Q: What does r²SCAN give for LuZrOsZn [No. 129]?
A: The mean atomic volume is 18.7 Å^3/atom.

Task: estimate the r²SCAN result for La2GaAlO6 [R-3].
Answer: calculated density 6.89 g/cc, signed distance to the hull of all other phases (positive above) 4 meV/atom and cohesive energy per atom 6.42 eV per atom

Q: What does r²SCAN give for PdAuAl4 [No. 141]?
A: The width of the transparency window above the lowest plasmon is 0.00 eV, the width of the spectral range with hyperbolic behavior is 0.00 eV, the C* is 61, the L* colour parameter is 89, the CIE a* is -1 and the b* value is 60.

Q: What does HSE06 give for wurtzite zinc oxide [No. 186] (remark: or more)?
A: The smallest HSE06-calculated vertical energy difference between the electron band and the next band near the CB edge is 3.00 eV.

Q: What does r²SCAN+rVV10 give for Rb2HfBr6 [No. 87]?
A: The calculated density is 4.66 g/cc, the signed distance to the hull of all other phases (positive above) is -83 meV/atom and the cohesive energy per atom is 3.78 eV per atom.

Q: What does r²SCAN+rVV10 give for RbAgCrO4 [No. 63]?
A: The mean atomic volume is 15.8 Å^3/atom.

Q: What does PBEsol give for AlCu [No. 194] (remark: without LO-TO splitting)?
A: The highest phonon wavenumber at q = 0 (without LO–TO splitting) is 288 cm⁻¹.

Q: What does PBEsol give for hcp magnesium [No. 194] (pressurized to 2 GPa)?
A: The lattice constant a is 3.121 Å, the cell parameter along the c axis is 5.081 Å, the calculated density is 1.883 g/cc, the avg. NN distance r_NN is 3.115 Å, the minimum distance from Mg to its nearest neighbors is 3.115 Å and the distance from Mg to its farthest first-shell neighbor is 3.121 Å.
Experimentally, Mg (P63/mmc) at ambient pressure has a density of 1.74 g/cm³ (cast). Experimentally, Mg (hex, P63/mmc) at ambient pressure has a = 3.21 Å.

Q: What does r²SCAN give for Lu2TcO5 [C2/m]?
A: The mean atomic volume is 12.7 Å^3/atom.

Q: What does PBEsol give for KBa3 [No. 225]?
A: The mean atomic volume is 61.4 Å^3/atom.

Q: What does r²SCAN+rVV10 give for SrPbP2Se6 [No. 4]?
A: The calculated density is 5.23 g/cc and the cohesive energy per atom is 3.61 eV per atom.

Task: estimate the r²SCAN result for TaNbMo [No. 42].
Answer: calculated density 11.94 g/cc, cohesive energy per atom 6.74 eV per atom and density of states at the Fermi level 0.86 per eV per atom

Q: What does r²SCAN, without spin-orbit coupling, averaged at 300 K give for RbK2Au3P2 [No. 166]?
A: The direction-averaged hole mass is 0.74 m_0.

Q: What does PBE give for Lu2YON2 [Immm]?
A: The calculated density is 9.75 g/cc, the cohesive energy per atom is 6.52 eV per atom and the density of states at the Fermi level is 0.18 per eV per atom.

Task: estimate the LDA+U result for BaAgSF [No. 129].
Answer: CBM effective mass 0.35 m_0

Task: estimate the PBE result for WMoNSi [No. 25].
Answer: calculated VBM–CBM gap 0.00 eV

Task: estimate the a fit to the RPA's screening (on r²SCAN's bands) result for calcium azide (Ca(N3)2) [No. 97].
Answer: range-separation parameter μ 1.38 Å⁻¹

Q: What does r²SCAN, for the best-conducting or the mean polarisation give for Li2PtP [No. 160] (wavelength: 633, thickness: 10)?
A: The lowest plasmon excitation energy (polarization-averaged or polarized along the best-conducting direction) is 18.12 eV and the photon energy at which the interband ε_2 reaches 1 for the best-conducting or the mean polarization is 0.79 eV.

Task: estimate the revPBE result for wurtzite CdSe [P63mc] (at 2 GPa).
Answer: mean atomic volume 29.2 Å^3/atom
Experimentally, CdSe (P63mc) at ambient pressure has a volume of 28.05 Å³/atom (diffraction).

Task: estimate the HSE06+D3 result for Hg2SeBr2 [No. 119].
Answer: ΔE_f -0.41 eV per atom

Task: estimate the r²SCAN result for geikielite (MgTiO3) [R-3].
Answer: ΔE_f -3.24 eV per atom
As measured, it has a formation enthalpy of -375.8 kcal/mol (geikielite).

Task: estimate the HSE06 result for NiCoFeO4 [No. 74].
Answer: mean atomic volume 10.2 Å^3/atom

Q: What does PBEsol give for B4Sb3P [No. 215]?
A: The calculated VBM–CBM gap is 0.75 eV.

Task: estimate the r²SCAN result for YCd2Sn [No. 123].
Answer: r2SCAN square-wire resistivity ρ (w = 8 nm, T = 300 K) 29.2 μΩ cm